Simulation summary

Calculations on tetragonal MnVN2 (space group P4/mmm) with r²SCAN yield a net magnetization of 0.0 μB per atom.
Calculations on tetragonal KAgH2 (space group I4/mcm) with r²SCAN yield a net magnetization of 0.0 μB per atom.
Calculations on tetragonal KVAs (space group P4/nmm) with r²SCAN yield a net magnetization of 1.0 μB per atom.
With GGA-PBE, we obtain for Tl3Bi2Br9 (space group P-3m1) a net magnetization of 0.0 μB per atom.
Calculations on orthorhombic Ta3B (space group Cmcm) with r²SCAN yield a net magnetization of 0.0 μB per atom.
Calculations on tetragonal Sr4CaO(O2)4 (space group I4/mmm) with HSE yield a net magnetization of 0.0 μB per atom.
Calculations on hexagonal MgAg5 (space group P-62m) with r²SCAN yield a net magnetization of 0.0 μB per atom.
With r²SCAN, we obtain for monoclinic K2FeO3 (space group C2/c) a net magnetization of 0.0 μB per atom.
With GGA-PBEsol, we obtain for CuBS2 (space group I-42d) a net magnetization of 0.0 μB per atom.
Calculations on rhombohedral Pb5Bi2 (space group R-3m) with r2SCAN+rVV10 yield a net magnetization of 0.0 μB per atom.
Calculations on BiSiTe3 (space group R-3) with rev-vdW-DF2 yield a net magnetization of 0.0 μB per atom.
Calculations on triclinic Li3Fe3Sb2O12 (space group P1) with r²SCAN (remark: the magnetic order is undecided) yield a net magnetization of 0.1 μB per atom.
Calculations on Re2AlSi2 (space group I4/mmm) with r²SCAN yield a net magnetization of 0.0 μB per atom.
With r2SCAN+rVV10, we obtain for monoclinic NaGaIrO5 (space group C2/c) a net magnetization of 0.0 μB per atom.
Calculations on tetragonal NaW2O6 (space group P4/m) with r²SCAN yield a net magnetization of 0.0 μB per atom.
Calculations on hexagonal Ca2Ir3Pt3B4 (space group P6/mmm) with r²SCAN yield a net magnetization of 0.0 μB per atom.
With r²SCAN, we obtain for cubic LiPdZn2 (space group Fm-3m) a net magnetization of 0.0 μB per atom.
Calculations on hexagonal CaMg2GaN3 (space group P63/mmc) with r²SCAN yield a net magnetization of 0.0 μB per atom.
Calculations on orthorhombic CrNi2B4 (space group Immm) with r²SCAN yield a net magnetization of 0.0 μB per atom.
Calculations on CsAl(CO3)2 (space group C2) with GGA-PBE yield a net magnetization of 0.0 μB per atom.
Calculations on tetragonal CsFeP (space group P4/nmm) with GGA-PBE yield a net magnetization of 0.1 μB per atom.
Calculations on monoclinic LiBiSn2Te4 (space group C2/m) with r2SCAN+rVV10 yield a net magnetization of 0.0 μB per atom.
Calculations on hexagonal LiSrVO4 (lithium strontium vanadate) (space group P63) with r2SCAN+rVV10 yield a net magnetization of 0.0 μB per atom.
Calculations on LiMnVF6 (space group P42nm) with r²SCAN yield a net magnetization of 0.0 μB per atom.
Calculations on orthorhombic LiCoPO4 (lithium cobalt(II) phosphate) (space group Pna21) with r2SCAN+U yield a net magnetization of 0.0 μB per atom. Experiment gives LiCoPO4 (olivine, orthorhombic, Pnma) a saturation moment per atom of 0.5143 μB (along b, pulsed-field magnetization).
Calculations on cubic Cs2IrTlH6 (space group Fm-3m) with HSE yield a net magnetization of 0.0 μB per atom.
With r²SCAN, we obtain for BaSeS (space group Cc) a net magnetization of 0.0 μB per atom.
Calculations on rhombohedral (POCl3)(Cl2) (space group R3m) with r2SCAN+D4 yield a net magnetization of 0.0 μB per atom.
With GGA-PBE, we obtain for tetragonal Cs2LiMnCl6 (space group P42/mnm) a net magnetization of 0.4 μB per atom.
Calculations on LiMn2NSe (space group P4/mmm) with r²SCAN yield a net magnetization of 0.0 μB per atom.
With r²SCAN, we obtain for orthorhombic CeRuB2 (space group Pnma) a net magnetization of 0.0 μB per atom.
Calculations on KMnCrSe2 (space group Cccm) with r²SCAN yield a net magnetization of 0.0 μB per atom.